{"formula": "cubic perovskite CaTiO₃", "xc": "r2SCAN", "B0 [GPa]": 195, "experiment": "CaTiO3 (Pnma): bulk modulus = 175 GPa (ultrasonic interferometry)"}
{"formula": "CaC₄O₄", "sg": "No. 141", "xc": "r2SCAN", "ratio of bulk to shear moduli (K/G)": 3.63, "vl [km s⁻¹]": 6.69, "transverse sound velocity [km s⁻¹]": 3.00, "mean sound velocity vm [km s⁻¹]": 3.39, "θ_Debye [K]": 424, "theoretical minimum κL [W/m·K]": 1.2}